Formula  Space group  Case  experiment  Functional  Remark  Result
C9H10ClNO  P-1  -  -  HSE  -  calculated lowest direct bandgap 2.85 eV; calculated SOC-corrected band gap 2.79 eV
CaGa2S4 (calcium gallium sulfide)  Fddd  -  -  r²SCAN  -  average net Bader charge per Ca atom 1.59 e; average net Bader charge per Ga atom 1.32 e; average net Bader charge per S atom -1.06 e
Mo-In compound MoIn4  Im-3m  -  -  GGA-PBEsol  without LO-TO splitting  highest optical phonon frequency at Γ 243 cm^-1
Al3F11 (aluminum fluoride)  P2_1/c  (10-1)-oriented surface  -  r²SCAN  -  surface formation energy 1.0 J/m^2
MgY2ScC  P4/mmm  -  -  PET-MAD-S 1.6 (machine-learned potential)  -  mean atomic volume 23 Å³/atom
Mg2GaPN4  Pmn2_1  ε_biax = -0.8% in the (001) plane  -  r²SCAN+D3(BJ)  -  mean atomic volume 11 Å³/atom
C28H12F4I2N2  P-1  -  -  r²SCAN+rVV10 shifted to the HSE06 gap  -  zero-frequency electronic refractive index 2.05; ion-clamped dielectric constant 4.19; n at 589 nm 2.25; static electronic birefringence 0.808; Δn at 589 nm 1.176; photon energy at which the direct absorption coefficient reaches 1 μm⁻¹ 2.53 eV
GdOCl  P4/nmm  -  -  r²SCAN  without LO-TO splitting  highest optical phonon frequency at Γ 497 cm^-1
La-Ti-Pd-Sn compound La2TiPd3Sn4  P-4m2  -  -  r²SCAN  -  La 5d orbital occupancy per atom 2.0; centre of gravity of the occupied La 5d states with respect to the Fermi energy -2.18 eV; La 4f orbital occupancy per atom 0.2; centre of gravity of the occupied La 4f states with respect to the Fermi energy -1.46 eV; Ti 3d orbital occupancy per atom 2.7; centre of gravity of the occupied Ti 3d states with respect to the Fermi energy -1.22 eV
amorphous Al–Si–B–O–N (27 at.% Al, 9.1 at.% Si, 7.4 at.% B, 30 at.% O and 26.6 at.% N)  -  -  -  r²SCAN+rVV10  a learned potential made the glass  gravimetric density 2.951 g cm⁻³; elastic modulus (E) 175.185 GPa; mean number of nearest neighbours around a cation 4.085; average nearest-neighbor bond length 1.770 Å; ΔEf -2.129 eV per atom
Sc-Zr-In-Al compound ScZrInAl  P4mm  -  -  r²SCAN  metallic, and in good metals electrons carry most of the heat  K/μ 1.97; compressional wave velocity 5.15 km/s; vt 2.84 km/s; average sound speed v_avg 3.16 km/s; Debye temperature (ΘD) 343 K; minimum lattice thermal conductivity κ_min 0.80 W/m·K
ordered MoSe1.5S0.5  P3m1  negative charge carriers (e⁻)  -  HSE06+SOC  -  highest power factor normalised by the relaxation time at room temperature with a Seebeck coefficient of magnitude no less than 100 microvolts per K 8.6 ×10¹⁰ W/(m K² s)
Mn-Ag-Au-Al compound MnAgAuAl  F-43m  -  -  r²SCAN  -  intensity reflection coefficient at 450 nm 45 %; intensity reflection coefficient at 550 nm 34 %; intensity reflection coefficient at 633 nm 65 %; intensity reflection coefficient at 650 nm 69 %
low quartz (SiO2)  -  As_Si-Va_Si associate  -  HSE  As_Si–v_Si(-5) can rearrange into a lower defect; the host may rearrange around As_Si–v_Si(-5); As_Si–v_Si(-5) may not be converged  total spin moment for q = -5 0 μB
CaSb (calcium antimonide)  P-62m  -  -  HSE  -  calculated SOC-corrected band gap 0.00 eV
Gd-Ir-Al compound Gd2Ir3Al9  Cmcm  -  -  r²SCAN  -  magnetization M 0.0 μB per atom
Sn4AsTeSe2  P2/m  -  -  r²SCAN+rVV10  -  abs. cross section per particle volume (small sphere in water, 400–700 nm) 8.3 μm²/μm³; abs. cross section per particle volume (small sphere in water, 700–1350 nm) 1.5 μm²/μm³
Mg-Pt-Zn compound Mg3PtZn  Pmmn  -  -  r²SCAN  -  EFG Vzz (Zn) -6.83 ×10²¹ V/m²; Zn quadrupolar asymmetry parameter ηQ 0.60; absolute value of the nuclear quadrupole coupling constant of zinc 20.1 MHz; max. NQR freq. (Zn) 5.69 MHz
Fe-Ni-Rh compound FeNi2Rh  P4/mmm  (100)-oriented surface, top layer FeNi, then NiRh  -  r²SCAN  -  E_vac − EF 4.6 eV
Y2CoSnO6 (yttrium cobalt tin oxide)  R3  -  -  r²SCAN+U+rVV10  -  maximum local moment m_max 2.60 μB; net magnetization 0.00 T; energy by which FM order is favored over the best competing order -1 meV per magnetic atom
tetragonal CsAuI3 perovskite  I4/mmm  -  volume 41.49 Å³/atom (297 K, diffraction)  GGA-PBEsol  -  mean atomic volume 40 Å³/atom
Ga4GeS7  Pc  -  -  r²SCAN  signs depend on the cell's orientation  Pockels coefficient r33 3.54 pm/V; Pockels coefficient r51 2.01 pm/V; Pockels coefficient r42 0.69 pm/V; Pockels coefficient r13 0.53 pm/V; Pockels coefficient r31 0.35 pm/V; Pockels coefficient r23 0.18 pm/V
Sc4PS3  I4/mmm  -  -  r²SCAN  -  reflection dip wavelength λ_dip 520 nm; reflectivity at the dip 9 %
NiTiTeO6  P-31c  -  -  r²SCAN+U  -  single-crystal elastic constant C11 312 GPa; single-crystal elastic constant C12 151 GPa; single-crystal elastic constant C13 77.7 GPa; single-crystal elastic constant C33 188 GPa; single-crystal elastic constant C44 59.3 GPa; single-crystal elastic constant C15 -7.1 GPa